DFT results

r2SCAN meta-GGA gives CaAl2SiO6 (No. 9) an electron mass (at 13° from a) of 0.43 m_e, an electron mass (along b) of 0.47 m_e and an electron mass (at 13° from the normal to the ab plane) of 0.48 m_e.

r2SCAN with HSE06 band edges predicts that a F_i center in KSc2F7 (No. 65) (in the growth that favours it most) has a formation energy with Fermi level in mid gap of -0.78 eV.

r2SCAN+rVV10 predicts that AgHgUBr6 (No. 163) has an energy above hull of 98 meV/atom, a cohesive energy of 3.09 eV/atom, a density of 6.14 g/cm³ and a formation energy with spin-orbit coupling of -0.984 eV/atom.

PBEsol+DMFT predicts that bcc niobium (-1.6% biaxial strain in the (110) plane) has a largest lasting moment of a d shell in the paramagnet of 0.123 μB, a largest instantaneous moment of a d shell of 1.741 μB and a mass enhancement of the quasiparticles of 1.117.

r2SCAN with spin–orbit coupling gives n-type conduction in BiInSeS2 (No. 11) (remark: The undoped crystal's own electrons and holes change the coefficient by 10 μV/K or more up to 10¹⁸ per cm³ at 900 K, and the second set's often at heavier doping and lower temperature too. Those values hang on the gap, and on giving electrons and holes the same relaxation time. r2SCAN usually makes a gap too narrow. HSE06 gives these bands a gap of 1.35 eV) a highest power factor over relaxation time (300 K) of 4.1 ×10¹⁰ W/(m K² s), a highest power factor over relaxation time (600 K) of 11 ×10¹⁰ W/(m K² s) and a highest power factor over relaxation time (900 K) of 15 ×10¹⁰ W/(m K² s).

r2SCAN+U+rVV10 predicts that Na5CrBr8 (No. 65) has an other spins edge below the valence band top of 0.01 eV and an other spins edge above the conduction band bottom of 1.60 eV.

r2SCAN meta-GGA predicts that BiAlO4 (I41md) has a bulk modulus of 180 GPa.

r2SCAN meta-GGA predicts that CaCd2As2 (P-3m1) has a static dielectric constant of 21.7.

HSE06 hybrid DFT gives Ag5ScSe4 (No. 12) a computed band gap of 0.16 eV.

PBEsol+DMFT at 600 K with a fixed double counting predicts that Ru3Al2Si (No. 65) has a magnetic ions' share of the states at the poorer edge of the gap by DMFT, taken as 0 if there is no gap or a wide band sets it of 0.00 %.

r2SCAN meta-GGA gives Lu6Ni2Sn (No. 71) an interband ε2 (0.5 eV) of 79, an interband ε2 (0.75 eV) of 50, an interband ε2 (1 eV) of 40, an interband ε2 (1.25 eV) of 28, an interband ε2 (1.5 eV) of 24 and an interband ε2 (2 eV) of 19.

r2SCAN with spin–orbit coupling predicts that n-type conduction in β-copper gallium oxide (remark: The undoped crystal's own electrons and holes change the coefficient by 10 μV/K or more up to 10¹⁹ per cm³ at 600 K and up to 10¹⁹ at 900 K, and the second set's often at heavier doping and lower temperature too. Those values hang on the gap, and on giving electrons and holes the same relaxation time. r2SCAN usually makes a gap too narrow. HSE06 gives these bands a gap of 1.53 eV) has a Seebeck coefficient at 900 K (doping 1e+18 per cm³) of -291 μV/K, a Seebeck coefficient at 900 K (doping 1e+19 per cm³) of -284 μV/K, a Seebeck coefficient at 900 K (doping 1e+20 per cm³) of -212 μV/K and a Seebeck coefficient at 900 K (doping 1e+21 per cm³) of -67 μV/K.

r2SCAN meta-GGA predicts that Mg2Ge (magnesium germanide) (No. 62) has a resistivity times mean free path along worst axis of 84.2 ×10⁻¹⁶ Ω m².

r2SCAN+rVV10 predicts that the 119Sn Mössbauer parameters of Ce2SnBr8 (No. 12) has an isomer shift against CaSnO3 or SnO2 (Sn) of 4.23 mm/s, a quadrupole splitting (Sn) of -0.52 mm/s, a field gradient Vzz (Sn) of 6.21 ×10²¹ V/m² and a field gradient's asymmetry (Sn) of 0.11.

SevenNet-l3i5 (machine-learned potential) predicts that Cs2KOI (P4/mmm) has a lowest optical phonon at the zone centre (negative if imaginary) of 22.23 cm⁻¹.

LAK predicts that argyrodite Li6PS5Cl has a formation energy of -1.30 eV per atom.

DFT-LDA predicts that an AuGaSe2(1 0 1) slab (No. 84) (8.8 Å film) has a surface electron affinity of 4.09 eV.

WC predicts that NiPtAl2 (No. 123) (on the lattice of RuPtAl2) has a density of states within about 0.2 eV of the Fermi level of 0.404 states/eV per atom, a mean Fermi velocity of 7.033 10⁵ m/s and a largest spin moment on one atom of 0.000 μB.

r2SCAN with spin–orbit coupling predicts that ZrSe2 (zirconium diselenide) (No. 87) has a r2SCAN gap with the coupling of 0.85 eV. In the lab, ZrSe2 (P-3m1) shows a band gap of 1.18 eV.

r2SCAN meta-GGA predicts that CuRh5Se8 (No. 216) has a magnetic moment of 0.00 μB per atom.

HSE06 hybrid DFT gives a Sb_Co center in fcc cobalt (1 in 27) a density of states within about 0.4 eV of the Fermi level of 0.408 states/eV per atom, a spin polarisation near the Fermi level of -39.42 %, a net spin moment of the cell of 48.27 μB and a largest spin moment on one atom of 1.997 μB.

r2SCAN+U+rVV10 gives AgFe2I2Br6 (P-1) an electron effective mass of 0.36 electron masses.

r2SCAN with HSE06 band edges predicts that interstitial S in Cd3BeS4 (P-43m) (in the growth that favours it most) has a formation energy with Fermi level in mid gap of 1.44 eV.

revPBE+D3 predicts that FeB-type YNi (Pnma) has a lattice constant a of 6.906 Å, a lattice constant b of 4.169 Å and a lattice constant c of 5.351 Å. When it is measured, a = 7.12 Å (single crystal, single-crystal rotation and Weissenberg X-ray photographs, on the paper's own axes).

r2SCAN+rVV10 gives Ba6N3IBr2 (No. 164) a quadrupole coupling size (Br) of 33.9 MHz and a highest NQR line (Br) of 17.0 MHz.

AM05 predicts that Fe3CuBi2Sb2Te4 (No. 6) (1 + 1 superlattice) (remark: not the ground state; doubtful: it includes the strain energy of another functional's geometry) has a formation energy of 0.30 eV per atom.

r2SCAN, for the best-conducting or the mean polarisation predicts that Si13C12N (R3) has an energy of the lowest plasmon for the best-conducting or the mean polarisation of 1.34 eV.

HSE06 hybrid DFT predicts that ordered Mg0.75Zn0.25S (No. 31) has a computed least direct gap of 4.25 eV.

HSE06 hybrid DFT gives CuScW2O8 (No. 15) a volume of 11.6 Å³ per atom.

DFT-LDA gives W3Mo2Ru3 (No. 6) a computed band gap of 0.00 eV.

PBEsol+DMFT at 600 K with a fixed double counting predicts that Mn2NiPtSb2 (No. 160) has a magnetic ions' share of the states at the poorer edge of the gap by DMFT, taken as 0 if there is no gap or a wide band sets it of 0.00 %.

r2SCAN meta-GGA gives TiPt6Zn (No. 123) a shear modulus of 97.7 GPa, a Young's modulus of 259 GPa, a Poisson ratio of 0.32, a density of 17.9 g/cm³, a hydrostatic bulk modulus of 247 GPa and a universal anisotropy index of 0.24.